DFT results

Crystal	Symmetry	Case	Method	Remark	Result	measured
cubic NiRuAs	F-43m	-	r²SCAN	-	atomic volume 14.3 Å3/atom	-
tetragonal YSnOSe2	P4/nmm	-	r2SCAN+rVV10	-	heat of formation -1.93 eV atom⁻¹	-
rutile SnO2	P42/mnm	-	r²SCAN	-	shear modulus μ 99 GPa; modulus of elasticity in tension 255 GPa	shear modulus 98 GPa (polycrystal, 293 K), Young's modulus 263 GPa (298 K)
hexagonal Ta6Ge2P	P-62m	-	HSE	-	computed band gap 0.00 eV	-
cubic PtGaSn	F-43m	-	Eliashberg theory (on r2SCAN's linear response, with PBEsol's spin-orbit correction)	-	Sommerfeld coefficient γ (r2SCAN, SOC-corrected where applicable) 3.21 mJ/(mol K²); superconducting transition temperature from anisotropic Eliashberg theory in r2SCAN, including any correction for spin-orbit coupling 0.6 K; electron-phonon coupling parameter λ_el-ph 0.47; superconducting transition temperature from isotropic Eliashberg theory 0.6 K; London magnetic penetration depth of the defect-free crystal (r2SCAN plus any SOC correction) 37 nm; ξ_clean (r²SCAN, incl. spin-orbit coupling correction, if any) 1660 nm	-
cubic Y12Rh6In	Im-3	-	r²SCAN	-	imaginary part of the interband dielectric function at 3 eV 11; imaginary part of the interband dielectric function at 5 eV 7.0	-
rhombohedral KIF2	R-3m	-	r2SCAN shifted to the HSE06 gap	-	absorption threshold for vertical transitions at α = 1 μm⁻¹ 6.06 eV; computed absorption edge offset above E_g 2.99 eV; absorption threshold for vertical transitions at α = 10 μm⁻¹ 6.45 eV; direct-transition absorption coefficient α(589 nm) 0.00 per μm; η_max of an ideal 0.5 μm thick solar cell (direct transitions only) 0.0 %	-
tetragonal MnFePtNi9	P4mm	-	LDA	doubtful: it includes the strain energy of another functional's geometry	heat of formation -0.03 eV atom⁻¹	-
Rh3Te2	Cmcm	(001) surface, ending in half a plane of Te over Rh	r²SCAN	-	surface energy 1.05 J m⁻²	-
Cs2BaTa6O3Br15	P-31c	-	r2SCAN+rVV10	-	average Bader volume of Cs 38.1 Å3; average Bader volume of Ba 27.1 Å3; average Bader volume of Ta 13.9 Å3; average Bader volume of O 14.0 Å3; average Bader volume of Br 33.6 Å3	-
tetragonal ordered Mg0.25Zn0.75Te	I-42m	-	r2SCAN + SOC	-	r²SCAN energy gap with spin-orbit interaction 1.78 eV	Mg0.25Zn0.75Te (alloy, F-43m): band gap 2.4 eV (UV-vis-NIR transmittance)
rhombohedral Ba3Y4O9	R32	-	GW (G0W0@r2SCAN)	-	computed band gap 5.23 eV	Ba3Y4O9 (R3): band gap 5.59 eV (powder, diffuse reflectance)
triclinic Cs2U2W2O13	P-1	-	r²SCAN	-	nearest-neighbour bond length d(W–O) 1.74 Å; nearest-neighbour bond length d(U–O) 1.80 Å; nearest-neighbour bond length d(Cs–O) 3.09 Å	-
tetragonal ZrAu2Zn	P4/mmm	-	OFR2	-	heat of formation -0.43 eV atom⁻¹	-
SrAuGe3	I4mm	-	r²SCAN	-	heat of formation -0.41 eV atom⁻¹	-
monoclinic Ag3P11	Cm	-	r2SCAN + SOC	The undoped crystal's own electrons and holes change the coefficient by 10 μV/K or more up to 10¹⁸ per cm³ at 900 K, and the second set's often at heavier doping and lower temperature too. Those values hang on the gap, and on giving electrons and holes the same relaxation time. r2SCAN usually makes a gap too narrow. HSE06 gives these bands a gap of 1.44 eV	Seebeck coefficient along the maximum-conductivity direction at zero doping and T = 600 K 321 uV/K; Seebeck coefficient along the maximum-conductivity direction at zero doping and T = 900 K 212 uV/K; intrinsic S at T = 600 K along the principal axis with the second-largest σ -47 uV/K; intrinsic S at T = 900 K along the principal axis with the second-largest σ -52 uV/K; intrinsic Seebeck coefficient along the least conductive principal axis at 600 K 208 uV/K; intrinsic Seebeck coefficient along the least conductive principal axis at 900 K 178 uV/K	-